## Pd6CuAs (#139), (100) facet, 10.1 Å slab
r2SCAN+rVV10 results
calculated band gap: 0.0 eV

## rock-salt calcium monotelluride
hybrid DFT (HSE06) results
calculated band gap: 2.3 eV
measured: optical gap 4.1 eV

## RbK2NaBr4 (P2/m), on the lattice of RbK2NaI4
rev-vdW-DF2 results
calculated band gap: 3.5 eV

## V7Co (I4/mmm)
optB88-vdW results
calculated band gap: 0.0 eV